Computed values

formula & symmetry & system & method & cell volume per atom [Å³/atom] & lab value \\
\hline
L12 Ti$_3$Al & - & - & HISS & 16.4 & Ti3Al (P63/mmc): volume = 16.72 Å³/atom (300 K, diffraction) \\
chalcopyrite ZnSiAs$_2$ & #122 & at 1 GPa & GGA-PBEsol & 21.0 & - \\
cubic Mg$_3$VSe$_4$ & #221 & - & r²SCAN+rVV10 & 19.9 & - \\
TlSe-type InGaSe$_2$ & - & - & HSE06 & 26.3 & - \\
monoclinic Y$_6$ScGaN$_8$ & #10 & - & MACE-MPA-0 (machine-learned potential) & 13.8 & - \\
orthorhombic In$_3$As$_2$Sb & #71 & +1% equibiaxial strain in (001) & HSE06 & 24.9 & - \\
orthorhombic CuTe$_5$ & #63 & - & rev-vdW-DF2 & 28.5 & - \\
tetragonal NbO$_2$ & #88 & - & r²SCAN+rVV10 & 11.6 & - \\
FeAg9Zn2 & P4/mmm & - & PET-OMat-S (machine-learned potential) & 16.9 & - \\
monoclinic Fe$_3$Ir$_8$ & #12 & - & r²SCAN & 13.7 & - \\
rhombohedral Bi$_4$F$_{15}$ & #167 & - & r²SCAN & 15.6 & - \\
monoclinic TiSe$_2$ & #14 & - & HSE06 & 20.7 & TiSe2 (P-3m1): volume = 21.60 Å³/atom (diffraction) \\
Au5GaSb & P4/mmm & - & r²SCAN & 19.6 & - \\
rhombohedral ScGaN$_2$ & #166 & - & GGA-PBEsol & 10.3 & - \\
monoclinic YGa$_3$Si & #12 & - & r²SCAN & 19.4 & - \\
LaLuNb2O8 & Cm & +1% biaxial strain in the (001) plane & r²SCAN & 13.5 & - \\
monoclinic BaRh$_2$Si$_9$ & #15 & - & r²SCAN & 17.3 & - \\
tetragonal Fr$_2$CaBr$_4$ & #139 & - & r²SCAN+rVV10 & 41.3 & - \\
hexagonal CoSn & #191 & - & r²SCAN & 17.1 & - \\
ZrTiNi2Ge2 & P-4m2 & - & MS-PBEl & 15.8 & - \\
rhombohedral CsBiTe$_2$ & #160 & - & r²SCAN & 41.5 & - \\
orthorhombic MgCdZnSe$_3$ & #44 & - & GGA-PBEsol & 25.5 & - \\
L12 SnNi$_3$ & - & - & r²SCAN+rVV10 & 12.5 & volume = 13.03 Å³/atom (diffraction) \\
monoclinic RbKAuP & #11 & - & HSE06 & 30.2 & - \\